NaLi2Bi3S6 [C2/m, monoclinic]
functional: DFT-r2SCAN
energy above hull: 6 meV/atom
cohesive energy: 3.25 eV/atom
density: 5.29 g/cm³
formation energy with spin-orbit coupling: -0.763 eV/atom

Ba3IrO6 [C2/m]
functional: DFT-r2SCAN
remark: has imaginary modes
most imaginary phonon frequency: -20 cm-1
highest phonon frequency: 723 cm-1

SrCuMnTe3 [P2_1/m, monoclinic]
functional: r2SCAN+rVV10
log moment slope with log volume: 0.20
hydrostatic bulk modulus: 36.0 GPa

cubic Si(110)/orthorhombic LaGaO3(001) interface
functional: r2SCAN+rVV10
work of separation: 1.95 J/m²
shortest distance across: 1.75 Å
interface dipole: 2.25 eV

Mn2CoAl [F-43m, cubic]
functional: DFT-PBEsol
remark: doubtful
largest spin moment on one atom: 2.420 μB

Au3VTe4 [P-43m, cubic]
functional: TM
volume: 28.8 Å³ per atom

RbOsH2Br8 [P-1]
functional: r2SCAN+rVV10 shifted to the HSE06 gap
refractive index at 589 nm (at 27° from b): 2.02
refractive index at 589 nm (at 54° from a): 2.56
refractive index at 589 nm (at 14° from c): 2.90

WBr2Cl2 [C2/m]
functional: DFT-HSE06
sizes of the largest moments within atomic spheres (W): 1.13 μB

Rb3OBr [Pm-3m, cubic], holes in the valence band
functional: r2SCAN+SOC
remark: The undoped crystal's own electrons and holes change the coefficient by 10 μV/K or more up to 10¹⁸ per cm³ at 600 K and up to 10¹⁹ at 900 K, and the second set's often at heavier doping and lower temperature too. Those values, of which some even have their sign reversed, hang on the gap, and on giving electrons and holes the same relaxation time. r2SCAN usually makes a gap too narrow. HSE06 gives these bands a gap of 1.61 eV
Seebeck coefficient at 900 K (doping 1e+18 per cm³): -32 μV/K
Seebeck coefficient at 900 K (doping 1e+19 per cm³): 590 μV/K
Seebeck coefficient at 900 K (doping 1e+20 per cm³): 452 μV/K
Seebeck coefficient at 900 K (doping 1e+21 per cm³): 255 μV/K

fluorite-type CaF2 [Fm-3m, cubic], migration of the hafnium interstitial, 2+ charge state, unpaired electrons: 2
functional: DFT-HSE06
migration barrier (in all three dimensions): 2.76 eV

KTl3Br6 [P21/c]
functional: r2SCAN+rVV10
field gradient Vzz (K): 1.11 ×10²¹ V/m²
field gradient's asymmetry (K): 0.28
quadrupole coupling size (K): 1.62 MHz
highest NQR line (K): 0.822 MHz

Zr2Sn [I4/mmm, tetragonal]
functional: PET-MAD-S 1.6 (machine-learned potential)
shear modulus (Hill average): 48.22 GPa
Young's modulus (Hill average): 123.7 GPa
energy relative to the I4/mcm structure: -64.98 meV/atom
Poisson's ratio (Hill average): 0.282
longitudinal speed of sound in a polycrystal: 4.696 km/s
transverse speed of sound in a polycrystal: 2.586 km/s

monolayer GeS on Pd(100)
functional: r2SCAN+rVV10 with HSE06 band edges
remark: the sheet didn't stay whole; this method failed a lab check: a barrier's change between two contacts, against spectra
electron barrier: 1.159 eV
hole barrier: 1.241 eV

wurtzite CdSe
functional: mBEEF
volume: 29.3 Å³ per atom
experiment: volume 28.05 Å³/atom (diffraction)

LaRu2As2 [I4/mmm, tetragonal]
functional: DFT-r2SCAN
energy of formation: -0.87 eV per atom

MgMoN2 [P63/mmc], Mo on N's site
functional: r2SCAN with HSE06 band edges
emission width at 300 K (electron capture at charge 0): 0.24 eV

C11H10Cl2CuIN2S2 [P-1, triclinic]
functional: r2SCAN+rVV10
energy above hull: 289 meV/atom
cohesive energy: 4.60 eV/atom
density: 2.09 g/cm³
formation energy with spin-orbit coupling: -0.047 eV/atom

Sc2Zn3Al3 [Pm]
functional: DFT-r2SCAN
unscreened plasma energy of free electrons: 4.74 eV
least unscreened plasma energy over polarisations: 4.56 eV
lowest plasmon: 14.60 eV
plasmonic quality −ε1/ε2 at 633 nm: 0.22
sunlight absorbed by an opaque piece: 38 %
daylight through a 10 nm film: 22 %

AgZn2Al [I-4m2, tetragonal]
functional: DFT-HSE06
lowest optical phonon at the zone centre (negative if imaginary): 103.1 cm⁻¹

ordered AgIn0.5Al0.5Te2 [I-4, tetragonal], silver antisite on the indium site, at the chemical potential limit most favorable to the defect
functional: r2SCAN+rVV10 with HSE06 band edges
remark: further charges may be stable
formation energy with Fermi level in mid gap: 0.57 eV

RbNa2TaO4 [I-42m, tetragonal]
functional: DFT-r2SCAN
energy above hull: 35 meV/atom
cohesive energy: 5.23 eV/atom
density: 4.66 g/cm³
formation energy with spin-orbit coupling: -2.451 eV/atom

Co4AuSe8 [F-43m, cubic]
functional: DFT-r2SCAN
plasma frequency: 2.55 eV
rms Fermi velocity: 2.71 ×10⁵ m/s
resistivity times mean free path: 23.5 ×10⁻¹⁶ Ω m²

Pt3Si [C2/m], Mn substituting for Si, 1 in 8
functional: DFT-r2SCAN
lattice constant a: 7.770 Å
lattice constant b: 7.820 Å
lattice constant c: 5.423 Å
mean distance from the doped site to its 6 nearest neighbours: 2.591 Å
change in volume per atom: 0.115 %

Y5AgS4 [C2/m]
functional: DFT-r2SCAN
shear modulus: 45.5 GPa
Young's modulus: 116 GPa
Poisson ratio: 0.27
density: 5.11 g/cm³
hydrostatic bulk modulus: 85.6 GPa
universal anisotropy index: 1.2